Calculated properties

Mn₃Ba₃O₇ [No. 15] by r²SCAN => total magnetic moment per atom 0.00 Bohr magnetons per atom
NiGe₂ [No. 64], interstitial Se atom (Seᵢ) by r²SCAN (remark: with one Ge atom pushed out of its site, with the framework broken) => interstitial selenium binding energy -2.93 eV
orthorhombic Sb₂O₃ [No. 56], Te atom occupying a Sb lattice site (Te_Sb) by r2SCAN with HSE06 band edges => zero-phonon line (ZPL) for hole capture at q = -3 1.88 eV, Franck–Condon shift for hole capture at charge -3 0.76 eV, average phonon energy ⟨ħω⟩ for hole trapping at a defect of charge -3 46 meV, classical NMP hole-capture barrier (initial charge state -3) 0.41 eV, Eem (radiative h⁺ capture, initial charge -3) 1.12 eV, emission FWHM at 300 K for hole capture in charge state -3 0.52 eV
ZnLa₂BaS₅ [No. 140], vacancy on the Zn sublattice (V_Zn) by HSE06 => E(0/+2) - E_VBM 0.62 eV, E_CBM - E(0/+2) 1.71 eV, E(-2/0) - E_VBM 0.91 eV, E_CBM - E(-2/0) 1.42 eV
Cu3Au-type PbPd₃ by HSE06+D3 => V/N 15.9 Å³ per atom [experiment: volume = 16.16 Å³/atom (diffraction)]
AgBa₂AsSe [No. 194] by r2SCAN+rVV10 => compression modulus 48 GPa
LiI·2H2O [P-1] by r2SCAN+rVV10 => ΔHf -1.20 eV per atom [experiment: LiI(H2O)2 (phase not stated): formation enthalpy = -890.4 kJ/mol (298 K)]
Li3AlSiO5 [Pna21] by r²SCAN (remark: signs depend on the cell's orientation) => frequency-doubling coefficient d33 -0.84 pm/V, frequency-doubling coefficient d32 0.22 pm/V, frequency-doubling coefficient d31 0.07 pm/V
PtPd₂Fe [No. 123] by r2SCAN+SOC => anisotropy energy E_ani -0.21 meV per magnetic atom, total spin magnetisation (μ₀M_spin) 0.81 T
RhScSi [No. 62], neutral vacancy on the Rh sublattice (V_Rh), Rh-rich limit by r²SCAN => formation enthalpy 3.43 eV
SmRhSi3 [I4mm], (100) surface, ending in SmRhSi3 over SmRhSi3 by r²SCAN => Sm surface-atom displacement along the outward normal, referenced to the slab center -0.20 Å, Si surface-atom displacement along the outward normal, referenced to the slab center -0.01 Å, Rh surface-atom displacement along the outward normal, referenced to the slab center -0.06 Å
Co₂RuTa [No. 139], +1.6% (001) biaxial strain by GGA-PBEsol => V/N 12.8 Å³ per atom
Ga₂Zn₂Ir₂TiHf [No. 115] by HSE06 (remark: doubtful: the gap is so narrow that the bands may be inverted) => me* 0.44 m₀
YbRbP₄O₁₂ [No. 14] by r²SCAN => μ0M 0.049 T
AlCr₂C [No. 160] by r²SCAN => max. atomic-sphere spin moment ms 1.31 μB
rutile RuO₂, Ag atom occupying a Ru lattice site (Ag_Ru), 1 of 8 replaced by LDA => N(E) within ~0.4 eV of EF 0.565 states/eV per atom
Mg2FeF6 [P42/mnm] by r2SCAN+U => modulus of elasticity in shear 45.5 GPa, modulus of elasticity 120 GPa, negative ratio of transverse to axial strain 0.31, mass per unit volume 3.56 g/cc, inverse volume compressibility 107 GPa, AU 1.4
SmErS2Br2 [Pmm2] by r2SCAN+rVV10 => valence band DOS mass 1.6 m₀, NV (300 K) 4.8e+19 cm⁻³, splitting of the top two valence bands 0.07 eV
La2Co3CuGe4 [P-4m2] by r²SCAN => V/N 17.6 Å³ per atom
zincospiroffite (Zn₂Te₃O₈), Li atom occupying a Zn lattice site (Li_Zn), at the defect's most favorable μ limit by r2SCAN with HSE06 band edges (remark: further charges may be stable) => formation energy at the VBM for charge state +1 0.29 eV, formation energy at the VBM for charge state 0 1.37 eV, formation energy at the VBM for charge state -1 2.29 eV
Pm-3m BaZrO3(110) on Pnma LaYO3(100) by r2SCAN+rVV10 with HSE06 band edges => hole barrier from BaZrO₃ into LaYO₃ -0.0731 eV, electron barrier from LaYO₃ into BaZrO₃ -1.75 eV
FeLuNO [No. 123], magnetic ordering: 90° spiral by rev-vdW-DF2 => total magnetic moment per atom 0.00 Bohr magnetons per atom
rock-salt BiLu [No. 225] by r2SCAN+rVV10 => vibrational contribution to the free energy at 50 K 15 meV/atom, vibrational contribution to the free energy at 100 K 7 meV/atom, vibrational contribution to the free energy at 200 K -25 meV/atom, vibrational contribution to the free energy at 298 K -69 meV/atom, vibrational contribution to the free energy at 600 K -249 meV/atom, vibrational contribution to the free energy at 1000 K -547 meV/atom
NbAlSr₂O₆ [No. 225], migration of the O vacancy, ion charge: -2, path: the easiest by HSE06 on a learned potential's paths => activation energy for migration 0.77 eV
LaO₄N [No. 59] by r²SCAN => EFG tensor eigenvalue Vzz for La 12.8 ×10²¹ V/m², EFG asymmetry (La) 0.73, modulus of the lanthanum nuclear quadrupole coupling e²Qq/h 63.6 MHz, highest-frequency La NQR line 12.9 MHz, EFG tensor eigenvalue Vzz for N -0.61 ×10²¹ V/m², EFG asymmetry (N) 0.59
Li2V3O6 [P1] by r2SCAN+U => me* 35.00 m₀
Rh₆TiMg₅ [No. 65] by r²SCAN => ΔHf -0.62 eV per atom
Bi₂SrLi₂Na₂ (0001) [No. 166] by r2SCAN+rVV10 => surface energy γ 0.31 J m-2
Al₆Sr₂O₁₁ (010) [No. 58], terminated by SrO₂ over Sr and, on the other side, terminated by O over Al₂O₂ by r²SCAN => mean specific surface energy 1.61 J m-2, height of occupied surface states above the valence-band maximum (VBM) 0.16 eV, surface LUMO depth below the bulk conduction band minimum 1.08 eV, mean tensile surface stress averaged over in-plane directions 0.0 N/m
stannite Cu2CdSiTe4 [I-42m] by HSE06 => V/N 28.2 Å³ per atom
MoCs₃O₃Cl₃ [No. 146] by TM (remark: doubtful: it includes the strain energy of another functional's geometry) => ΔHf -1.98 eV per atom
CuCaBN [No. 129] by r²SCAN => Im ε_inter at ħω = 0.5 eV 28, Im ε_inter at ħω = 0.75 eV 25, Im ε_inter at ħω = 1 eV 23, Im ε_inter at ħω = 1.25 eV 7.8, Im ε_inter at ħω = 1.5 eV 4.0, Im ε_inter at ħω = 2 eV 3.2